| Crystal | Symmetry | Case | Method | Result | observed |
|---|---|---|---|---|---|
| perovskite ZrCaS3 | Pnma | - | r2SCAN | centroid of the Ca-projected phonon DOS 155 cm^-1; centroid of the Zr-projected phonon DOS 155 cm^-1; centroid of the S-projected phonon DOS 223 cm^-1 | - |
| HfTiB2 | Amm2 | - | HSE06 | calculated band gap 0.00 eV | - |
| CaMgAl4 | F-43m | - | r2SCAN | volume 19.9 Å³/atom | - |
| BeTe | R-3m | at 300 K | r2SCAN+rVV10 | κ_ph 21 W/(m K); phonon thermal conductivity of the isotopically pure crystal 22 W/(m K); κ_lat (grain size 100 nm) 10 W/(m K); lattice heat diffusivity 14 mm²/s; constant-volume volumetric heat capacity ρc_v 1.50 MJ/(m³ K); heat-capacity-weighted anharmonic phonon linewidth as a percentage of frequency 1.2 | - |
| L21 SnFe2Ti | - | - | PBEsol | C44 120.0 GPa; ν_VRH 0.262; longitudinal wave velocity of the polycrystalline aggregate 6.475 km/s; polycrystalline shear wave velocity 3.676 km/s; Θ_D (elastic) 513.8 K | - |
| θ-Al2O3 | C2/m | calcium hopping between interstitial positions, q=+2 | HSE06 | ΔE_m ([0 1 0] direction) 0.81 eV | - |
| YPd2F8 | C2/m | - | r2SCAN | formation energy per atom -2.44 eV per atom | - |
| Ruddlesden–Popper Sr3Ti2O7 | I4/mmm | -0.75% biaxial strain in the (100) plane | HSE06 | volume 12.7 Å³/atom | unstrained Sr3Ti2O7 (I4/mmm): volume = 12.92 Å³/atom (diffraction) |
| CrHgO4 | Cmcm | at 300 K | r2SCAN | κ_ph 1.5 W/(m K); phonon thermal conductivity of the isotopically pure crystal 1.5 W/(m K); κ_lat (grain size 100 nm) 1.4 W/(m K); lattice heat diffusivity 0.70 mm²/s; constant-volume volumetric heat capacity ρc_v 2.10 MJ/(m³ K); heat-capacity-weighted anharmonic phonon linewidth as a percentage of frequency 7.7 | - |
| AlIn5Nb | P-62m | - | r2SCAN | crystal density 6.98 g/cm^3; cohesive energy of the solid 3.18 eV per atom; total DOS at the Fermi energy 0.46 per eV per atom | - |
| Ti2MgO5 | C2/c | at 600 K | r2SCAN | κ_L,a 3.9 W/(m K); phonon thermal conductivity along b 3.6 W/(m K); lattice thermal conductivity along the c axis 4.5 W/(m K) | - |
| NaCl-type CeC | - | - | r2SCAN | formation energy per atom -0.20 eV per atom | - |